Computed values

We ran DFT (r2SCAN) on normal spinel Mg2SnO4 [Fd-3m] and found that its highest mode slope is 5.9 cm-1/GPa, its highest mode Gruneisen parameter is 1.28, its least Gruneisen parameter of modes from 50 cm-1 is -0.55 and its bulk modulus is 158 GPa.

When AgZn2GaS4 [#121] is calculated with DFT (r2SCAN), the highest mode slope is 6.9 cm-1/GPa, the highest mode Gruneisen parameter is 1.43, the least Gruneisen parameter of modes from 50 cm-1 is -1.3 and the bulk modulus is 75 GPa.

We ran DFT (r2SCAN) on oP10-FeB4 and found that its highest mode slope is 3.8 cm-1/GPa, its highest mode Gruneisen parameter is 1.09, its least Gruneisen parameter of modes from 50 cm-1 is 0.63 and its bulk modulus is 275 GPa. As measured, FeB4 (Pnnm) has a bulk modulus of 252 GPa (orthorhombic Pnnm, 300 K, single crystal X-ray diffraction in diamond anvil cell).

When hR24-WB3 is calculated with DFT (r2SCAN), the highest mode slope is 5.2 cm-1/GPa, the highest mode Gruneisen parameter is 1.59, the least Gruneisen parameter of modes from 50 cm-1 is 0.12 and the bulk modulus is 298 GPa.

We ran DFT (r2SCAN) on Hf2Ag [I4/mmm] and found that its highest mode slope is 1.8 cm-1/GPa, its highest mode Gruneisen parameter is 1.40, its least Gruneisen parameter of modes from 50 cm-1 is 1.0 and its bulk modulus is 120 GPa.

We ran DFT (r2SCAN) on Ba2InNbO6 [#225] and found that its highest mode slope is 7.4 cm-1/GPa, its highest mode Gruneisen parameter is 1.45, its least Gruneisen parameter of modes from 50 cm-1 is -3.5 and its bulk modulus is 157 GPa.

When kagome-staircase Mn3V2O8 is calculated with r²SCAN+U, the highest mode slope is 2.3 cm-1/GPa, the highest mode Gruneisen parameter is 0.30, the least Gruneisen parameter of modes from 50 cm-1 is -0.1 and the bulk modulus is 112 GPa. In the lab, it shows a bulk modulus of 116 GPa (high-pressure XRD to 12 GPa).

When Al2AsP [#122] is calculated with DFT (r2SCAN), the highest mode slope is 7.2 cm-1/GPa, the highest mode Gruneisen parameter is 1.41, the least Gruneisen parameter of modes from 50 cm-1 is -1.1 and the bulk modulus is 83 GPa.